{"compound": "Ti3InN", "space_group": "Pm-3m", "system": "-2% biaxial strain in the (001) plane", "method": "DFT (PBEsol)", "minimum optical phonon frequency ω_min at the Γ point (imaginary modes negative) [cm-1]": 167.3}
{"compound": "ZnYScSSe3", "space_group": "P1", "system": "constrained to the ZnScInSSe3 lattice", "method": "r2SCAN meta-GGA", "minimum optical phonon frequency ω_min at the Γ point (imaginary modes negative) [cm-1]": 67.47, "average electronic part of the relative permittivity": 5.625, "static refractive index n(0) averaged over directions": 2.372}
{"compound": "Fe2CoPtNi2", "space_group": "P4mm", "method": "r2SCAN meta-GGA", "minimum optical phonon frequency ω_min at the Γ point (imaginary modes negative) [cm-1]": -91.77}
{"compound": "barium zinc oxysulfide", "space_group": "P3m1", "method": "DFT (PBEsol)", "minimum optical phonon frequency ω_min at the Γ point (imaginary modes negative) [cm-1]": 79.63, "Tr(κL)/3 at room temperature [W m-1 K-1]": 3.817, "basal-plane (⊥ c) lattice thermal conductivity at room temperature [W m-1 K-1]": 4.023, "κL along the c axis at room temperature [W m-1 K-1]": 3.407, "Tr(κL)/3 at room temperature with zero isotopic mass variance [W m-1 K-1]": 3.842}
{"compound": "TiSiP2", "space_group": "Pm", "method": "DFT (PBEsol)", "minimum optical phonon frequency ω_min at the Γ point (imaginary modes negative) [cm-1]": 130.2}
{"compound": "BeZn4S4Te", "space_group": "R3m", "method": "MACE-MPA-0 (machine-learned potential)", "minimum optical phonon frequency ω_min at the Γ point (imaginary modes negative) [cm-1]": 35.05}
{"compound": "ordered MgSe0.5Te0.5", "space_group": "I-42d", "system": "-0.75% (100) biaxial strain", "method": "DFT (PBEsol)", "minimum optical phonon frequency ω_min at the Γ point (imaginary modes negative) [cm-1]": 58.19, "Tr(κL)/3 at room temperature [W m-1 K-1]": 6.937, "basal-plane (⊥ c) lattice thermal conductivity at room temperature [W m-1 K-1]": 6.993, "κL along the c axis at room temperature [W m-1 K-1]": 6.827, "Tr(κL)/3 at room temperature with zero isotopic mass variance [W m-1 K-1]": 7.158}
{"compound": "BeSe", "space_group": "P42/mnm", "system": "+2% uniaxial strain along [001]", "method": "PET-MAD-S 1.6 (machine-learned potential)", "minimum optical phonon frequency ω_min at the Γ point (imaginary modes negative) [cm-1]": 49.01, "Tr(κL)/3 at room temperature [W m-1 K-1]": 38.25, "basal-plane (⊥ c) lattice thermal conductivity at room temperature [W m-1 K-1]": 32.06, "κL along the c axis at room temperature [W m-1 K-1]": 50.64, "Tr(κL)/3 at room temperature with zero isotopic mass variance [W m-1 K-1]": 51.24}
{"compound": "Cu3NbTe4", "space_group": "I-42m", "method": "DFT (PBEsol)", "minimum optical phonon frequency ω_min at the Γ point (imaginary modes negative) [cm-1]": 40.71}
{"compound": "MgSnO2", "space_group": "I4mm", "system": "-0.5% biaxial strain in the (100) plane", "method": "DFT-LDA", "minimum optical phonon frequency ω_min at the Γ point (imaginary modes negative) [cm-1]": 222.5}
{"compound": "carbon disulphide", "space_group": "R-3c", "system": "at a pressure of 2 GPa", "method": "r2SCAN+D3(BJ)", "minimum optical phonon frequency ω_min at the Γ point (imaginary modes negative) [cm-1]": 19.77}
{"compound": "fluorite-type cobalt disilicide", "system": "+2.25% shear, axes [110] and [001]", "method": "PET-OMat-S (machine-learned potential)", "minimum optical phonon frequency ω_min at the Γ point (imaginary modes negative) [cm-1]": 311.1}
{"compound": "AlB2-type yttrium disilicide", "system": "+1.2% shear, axes [0001] and [1-100]", "method": "r2SCAN meta-GGA", "minimum optical phonon frequency ω_min at the Γ point (imaginary modes negative) [cm-1]": 134.4}
{"compound": "Rb2KPdCl5F", "space_group": "Cm", "method": "DFT (PBEsol)", "minimum optical phonon frequency ω_min at the Γ point (imaginary modes negative) [cm-1]": 15.72}
{"compound": "stishovite (SiO2)", "space_group": "P42/mnm", "method": "r2SCAN meta-GGA", "minimum optical phonon frequency ω_min at the Γ point (imaginary modes negative) [cm-1]": 233.7, "Tr(κL)/3 at room temperature [W m-1 K-1]": 88.36, "basal-plane (⊥ c) lattice thermal conductivity at room temperature [W m-1 K-1]": 68.95, "κL along the c axis at room temperature [W m-1 K-1]": 127.2, "Tr(κL)/3 at room temperature with zero isotopic mass variance [W m-1 K-1]": 90.42, "expt.": "thermal conductivity = 80 W/(m K) (single crystal, 295 K, time-domain thermoreflectance)"}
{"compound": "CdHgZnS3", "space_group": "Pmm2", "method": "r2SCAN meta-GGA", "minimum optical phonon frequency ω_min at the Γ point (imaginary modes negative) [cm-1]": 24.31, "Tr(κL)/3 at room temperature [W m-1 K-1]": 1.763, "Tr(κL)/3 at room temperature with zero isotopic mass variance [W m-1 K-1]": 1.792}